Simulation summary

According to PBEsol, B2 MgAg [Pm-3m] has a directionally averaged linear coefficient of thermal expansion (CTE) at room temperature of 20.39 ppm/K, a thermodynamic Grüneisen parameter γth at room temperature of 2.001, a molar heat capacity at constant pressure and 300 K of 49.38 J/(mol K) and an absolute entropy at 298.15 K of 75.60 J/(mol K). In experiments on it, the linear thermal expansion coefficient is 21 10⁻⁶/K (293 K) and the heat capacity is 50.2 J/(mol K) (298 K).
At the PBEsol level, RuIr3 [Pm-3m] shows a directionally averaged linear coefficient of thermal expansion (CTE) at room temperature of 6.224 ppm/K, a thermodynamic Grüneisen parameter γth at room temperature of 2.445, a molar heat capacity at constant pressure and 300 K of 98.76 J/(mol K) and an absolute entropy at 298.15 K of 133.88 J/(mol K).
According to PBEsol, rock-salt CaO [Fm-3m] has a directionally averaged linear coefficient of thermal expansion (CTE) at room temperature of 11.90 ppm/K, a thermodynamic Grüneisen parameter γth at room temperature of 1.602, a molar heat capacity at constant pressure and 300 K of 42.90 J/(mol K) and an absolute entropy at 298.15 K of 40.18 J/(mol K). In experiments on it, the linear thermal expansion coefficient is 13.8 10⁻⁶/K (cubic, 293 to 1273 K), the Grüneisen parameter is 1.27, the heat capacity is 42.18 J/(mol K) (300 K) and the standard entropy is 39.75 J/(mol K).
At the PBEsol level, In4Sb3P [P-43m] shows a directionally averaged linear coefficient of thermal expansion (CTE) at room temperature of 5.270 ppm/K, a thermodynamic Grüneisen parameter γth at room temperature of 0.605, a molar heat capacity at constant pressure and 300 K of 191.52 J/(mol K) and an absolute entropy at 298.15 K of 332.80 J/(mol K).
At the PET-OMAD-S (machine-learned potential) level, GaAs (at 2 GPa) shows a directionally averaged linear coefficient of thermal expansion (CTE) at room temperature of 5.093 ppm/K, a thermodynamic Grüneisen parameter γth at room temperature of 0.642, a molar heat capacity at constant pressure and 300 K of 46.58 J/(mol K) and an absolute entropy at 298.15 K of 66.74 J/(mol K). Measurements on GaAs (F-43m) at ambient pressure find a Grüneisen parameter of 0.75 (high-temperature value, thermal expansion). Measurements on GaAs (zincblende, F-43m) at ambient pressure find a linear thermal expansion coefficient of 5.9 10⁻⁶/K (300 K), a heat capacity of 50.6 J/(mol K) (300 K) and a standard entropy of 64.2 J/(mol K) (298.15 K).
At the PBE level, B2 CuY shows a directionally averaged linear coefficient of thermal expansion (CTE) at room temperature of 14.77 ppm/K, a thermodynamic Grüneisen parameter γth at room temperature of 1.585, a molar heat capacity at constant pressure and 300 K of 50.68 J/(mol K) and an absolute entropy at 298.15 K of 87.48 J/(mol K).
According to PBEsol, rock-salt TiC (at 12 GPa) has a directionally averaged linear coefficient of thermal expansion (CTE) at room temperature of 4.314 ppm/K, a thermodynamic Grüneisen parameter γth at room temperature of 1.437, a molar heat capacity at constant pressure and 300 K of 32.66 J/(mol K) and an absolute entropy at 298.15 K of 22.02 J/(mol K). When TiC (Fm-3m) at ambient pressure is measured, the heat capacity is 34 J/(mol K) (298 K) and the standard entropy is 24.2 J/(mol K) (298.15 K). When TiC (face-centred cubic, Fm-3m) at ambient pressure is measured, the linear thermal expansion coefficient is 7.74 10⁻⁶/K.
According to PBEsol, Sc2NiPdSb2 [P-4m2] has a directionally averaged linear coefficient of thermal expansion (CTE) at room temperature of 9.711 ppm/K, a thermodynamic Grüneisen parameter γth at room temperature of 1.656, a molar heat capacity at constant pressure and 300 K of 142.68 J/(mol K) and an absolute entropy at 298.15 K of 191.28 J/(mol K).
According to PET-OMAD-S (machine-learned potential), CuRh3 [Pm-3m] has a directionally averaged linear coefficient of thermal expansion (CTE) at room temperature of 9.620 ppm/K, a thermodynamic Grüneisen parameter γth at room temperature of 2.381, a molar heat capacity at constant pressure and 300 K of 96.32 J/(mol K) and an absolute entropy at 298.15 K of 129.52 J/(mol K).
According to PET-OMAD-S (machine-learned potential), YLuCo6B4 [P6/mmm] has a directionally averaged linear coefficient of thermal expansion (CTE) at room temperature of 9.668 ppm/K, a thermodynamic Grüneisen parameter γth at room temperature of 1.850, a molar heat capacity at constant pressure and 300 K of 252.2 J/(mol K) and an absolute entropy at 298.15 K of 277.1 J/(mol K).
At the PBEsol level, Sn3GeO8 [Immm] shows a directionally averaged linear coefficient of thermal expansion (CTE) at room temperature of 4.472 ppm/K, a thermodynamic Grüneisen parameter γth at room temperature of 0.955, a molar heat capacity at constant pressure and 300 K of 223.8 J/(mol K) and an absolute entropy at 298.15 K of 211.9 J/(mol K).
At the PET-OMAD-S (machine-learned potential) level, rock-salt CaS [Fm-3m] (at 3 GPa) shows a directionally averaged linear coefficient of thermal expansion (CTE) at room temperature of 13.25 ppm/K, a thermodynamic Grüneisen parameter γth at room temperature of 1.582, a molar heat capacity at constant pressure and 300 K of 46.42 J/(mol K) and an absolute entropy at 298.15 K of 53.70 J/(mol K). Experimentally, CaS (Fm-3m) at ambient pressure has a heat capacity of 47.4 J/(mol K) (300 K) and a standard entropy of 13.5 cal/(mol K) (crystalline solid, 298.15 K, low-temperature calorimetry). Experimentally, CaS (rock salt, Fm-3m) at ambient pressure has a linear thermal expansion coefficient of 17 10⁻⁶/K (298 K).
At the PET-OMAD-S (machine-learned potential) level, BaMg2Sb2 [C2/m] shows a directionally averaged linear coefficient of thermal expansion (CTE) at room temperature of 12.95 ppm/K, a thermodynamic Grüneisen parameter γth at room temperature of 1.150, a molar heat capacity at constant pressure and 300 K of 121.10 J/(mol K) and an absolute entropy at 298.15 K of 199.40 J/(mol K).
According to PBEsol, YIn2Cu3O6 [C2/m] has a directionally averaged linear coefficient of thermal expansion (CTE) at room temperature of 2.211 ppm/K, a thermodynamic Grüneisen parameter γth at room temperature of 0.339, a molar heat capacity at constant pressure and 300 K of 244.1 J/(mol K) and an absolute entropy at 298.15 K of 299.8 J/(mol K).
At the PBEsol level, antifluorite K2O shows a directionally averaged linear coefficient of thermal expansion (CTE) at room temperature of 32.32 ppm/K, a thermodynamic Grüneisen parameter γth at room temperature of 1.646, a molar heat capacity at constant pressure and 300 K of 74.07 J/(mol K) and an absolute entropy at 298.15 K of 102.60 J/(mol K). Experimentally, it has a heat capacity of 74.42 J/(mol K) (298 K) and a standard entropy of 94.14 J/(mol K) (298 K).
According to PBEsol, In3GaP4 [P-43m] has a directionally averaged linear coefficient of thermal expansion (CTE) at room temperature of 4.747 ppm/K, a thermodynamic Grüneisen parameter γth at room temperature of 0.646, a molar heat capacity at constant pressure and 300 K of 180.08 J/(mol K) and an absolute entropy at 298.15 K of 246.72 J/(mol K).
At the PBEsol level, B2 LuAu [Pm-3m] shows a directionally averaged linear coefficient of thermal expansion (CTE) at room temperature of 12.52 ppm/K, a thermodynamic Grüneisen parameter γth at room temperature of 2.068, a molar heat capacity at constant pressure and 300 K of 51.14 J/(mol K) and an absolute entropy at 298.15 K of 105.36 J/(mol K).
At the PBEsol level, Mo shows a directionally averaged linear coefficient of thermal expansion (CTE) at room temperature of 4.980 ppm/K, a thermodynamic Grüneisen parameter γth at room temperature of 1.643, a molar heat capacity at constant pressure and 300 K of 23.79 J/(mol K) and an absolute entropy at 298.15 K of 28.83 J/(mol K). In the lab, Mo (Im-3m) shows a linear thermal expansion coefficient of 4.9 10⁻⁶/K (bcc), a Grüneisen parameter of 1.57 (293 K, from expansion), a heat capacity of 24.1 J/(mol K) (bcc, 293 K) and a standard entropy of 28.66 J/(mol K) (298 K).
At the PBE level, MgO [Fm-3m] shows a directionally averaged linear coefficient of thermal expansion (CTE) at room temperature of 11.44 ppm/K, a thermodynamic Grüneisen parameter γth at room temperature of 1.605, a molar heat capacity at constant pressure and 300 K of 38.28 J/(mol K) and an absolute entropy at 298.15 K of 28.54 J/(mol K). Measurements on it find a linear thermal expansion coefficient of 13.5 10⁻⁶/K (average), a Grüneisen parameter of 1.541 (rock salt, 300 K), a heat capacity of 37.2 J/(mol K) (periclase, 298 K) and a standard entropy of 27 J/(mol K) (298.15 K, evaluated compilation).
At the PET-OMAD-S (machine-learned potential) level, cubic SnTe shows a directionally averaged linear coefficient of thermal expansion (CTE) at room temperature of 15.68 ppm/K, a thermodynamic Grüneisen parameter γth at room temperature of 1.550, a molar heat capacity at constant pressure and 300 K of 50.28 J/(mol K) and an absolute entropy at 298.15 K of 99.94 J/(mol K). In the lab, it shows a linear thermal expansion coefficient of 21 10⁻⁶/K (cubic, 270 K), a heat capacity of 12.422 cal/(mol K) (298 K) and a standard entropy of 103 J/(mol K) (cubic).
According to PBE, rock-salt NaF has a directionally averaged linear coefficient of thermal expansion (CTE) at room temperature of 34.82 ppm/K, a thermodynamic Grüneisen parameter γth at room temperature of 1.634, a molar heat capacity at constant pressure and 300 K of 47.92 J/(mol K) and an absolute entropy at 298.15 K of 53.38 J/(mol K). Measurements on it find a linear thermal expansion coefficient of 36 10⁻⁶/K (NaCl type), a Grüneisen parameter of 1.499 (rock salt, 295 K, from expansion, bulk modulus, heat capacity), a heat capacity of 46.8 J/(mol K) (298 K) and a standard entropy of 51.3 J/(mol K) (villiaumite).
According to PET-OMAD-S (machine-learned potential), HfNbC2 [P4/mmm] has a directionally averaged linear coefficient of thermal expansion (CTE) at room temperature of 6.401 ppm/K, a thermodynamic Grüneisen parameter γth at room temperature of 1.813, a molar heat capacity at constant pressure and 300 K of 75.72 J/(mol K) and an absolute entropy at 298.15 K of 75.80 J/(mol K).
According to PET-OMAD-S (machine-learned potential), L12 TaIr3 has a directionally averaged linear coefficient of thermal expansion (CTE) at room temperature of 5.964 ppm/K, a thermodynamic Grüneisen parameter γth at room temperature of 2.131, a molar heat capacity at constant pressure and 300 K of 96.64 J/(mol K) and an absolute entropy at 298.15 K of 137.84 J/(mol K).
At the PBEsol level, tetragonal KHF2 (remark: doubtful) shows a directionally averaged linear coefficient of thermal expansion (CTE) at room temperature of 47.82 ppm/K, a linear thermal expansion coefficient perpendicular to the c axis at room temperature of 41.96 ppm/K, a linear thermal expansivity along c at room temperature of 59.55 ppm/K, a thermodynamic Grüneisen parameter γth at room temperature of 1.899, a molar heat capacity at constant pressure and 300 K of 75.72 J/(mol K) and an absolute entropy at 298.15 K of 102.56 J/(mol K). In the lab, it shows a heat capacity of 18.39 cal/(mol K) (298 K) and a standard entropy of 104.3 J/(mol K) (298 K).
At the PBEsol level, B2 CoAl [Pm-3m] (at 12 GPa) shows a directionally averaged linear coefficient of thermal expansion (CTE) at room temperature of 6.919 ppm/K, a thermodynamic Grüneisen parameter γth at room temperature of 1.550, a molar heat capacity at constant pressure and 300 K of 42.40 J/(mol K) and an absolute entropy at 298.15 K of 38.32 J/(mol K). As measured, CoAl (cubic, Pm-3m) at ambient pressure has a standard entropy of 54.4 J/(mol K) (298 K).
At the PET-OMAD-S (machine-learned potential) level, AlN shows a directionally averaged linear coefficient of thermal expansion (CTE) at room temperature of 3.341 ppm/K, a thermodynamic Grüneisen parameter γth at room temperature of 0.795, a molar heat capacity at constant pressure and 300 K of 30.80 J/(mol K) and an absolute entropy at 298.15 K of 21.14 J/(mol K). When it is measured, the linear thermal expansion coefficient is 4.6 10⁻⁶/K (hexagonal), the heat capacity is 30.2 J/(mol K) (300 K, tabulated as constant-volume specific heat) and the standard entropy is 20.2 J/(mol K) (298.15 K, evaluated compilation).
At the PET-OMAD-S (machine-learned potential) level, Na [Im-3m] (remark: doubtful) shows a directionally averaged linear coefficient of thermal expansion (CTE) at room temperature of 58.78 ppm/K, a thermodynamic Grüneisen parameter γth at room temperature of 1.256, a molar heat capacity at constant pressure and 300 K of 26.17 J/(mol K) and an absolute entropy at 298.15 K of 49.00 J/(mol K). In experiments on it, the linear thermal expansion coefficient is 68.8 10⁻⁶/K (293 K, selected literature value), the Grüneisen parameter is 1.25 (298 K, from thermal expansion data), the heat capacity is 28.41 J/(mol K) (298 K) and the standard entropy is 51.3 J/(mol K) (298.15 K, evaluated compilation).
At the PBEsol level, YCd [Pm-3m] shows a directionally averaged linear coefficient of thermal expansion (CTE) at room temperature of 11.95 ppm/K, a thermodynamic Grüneisen parameter γth at room temperature of 1.389, a molar heat capacity at constant pressure and 300 K of 51.02 J/(mol K) and an absolute entropy at 298.15 K of 91.98 J/(mol K).
According to PET-OMAD-S (machine-learned potential), Si has a directionally averaged linear coefficient of thermal expansion (CTE) at room temperature of 2.043 ppm/K, a thermodynamic Grüneisen parameter γth at room temperature of 0.324, a molar heat capacity at constant pressure and 300 K of 20.11 J/(mol K) and an absolute entropy at 298.15 K of 20.10 J/(mol K). As measured, Si (Fd-3m) has a linear thermal expansion coefficient of 2.6 10⁻⁶/K (diamond cubic, 300 K), a Grüneisen parameter of 0.466 (295 K, from compiled thermal expansion), a heat capacity of 19.7 J/(mol K) (cubic, 300 K) and a standard entropy of 18.81 J/(mol K) (298.15 K, evaluated compilation).
According to PBEsol, B1 LaAs has a directionally averaged linear coefficient of thermal expansion (CTE) at room temperature of 9.674 ppm/K, a thermodynamic Grüneisen parameter γth at room temperature of 1.477, a molar heat capacity at constant pressure and 300 K of 48.92 J/(mol K) and an absolute entropy at 298.15 K of 77.62 J/(mol K).
According to PET-OMAD-S (machine-learned potential), Ir3Pd [Pm-3m] has a directionally averaged linear coefficient of thermal expansion (CTE) at room temperature of 9.295 ppm/K, a thermodynamic Grüneisen parameter γth at room temperature of 3.262, a molar heat capacity at constant pressure and 300 K of 98.28 J/(mol K) and an absolute entropy at 298.15 K of 143.08 J/(mol K).
At the PET-OMAD-S (machine-learned potential) level, Hf3TaC4 [Pm-3m] shows a directionally averaged linear coefficient of thermal expansion (CTE) at room temperature of 5.934 ppm/K, a thermodynamic Grüneisen parameter γth at room temperature of 1.712, a molar heat capacity at constant pressure and 300 K of 152.00 J/(mol K) and an absolute entropy at 298.15 K of 161.76 J/(mol K).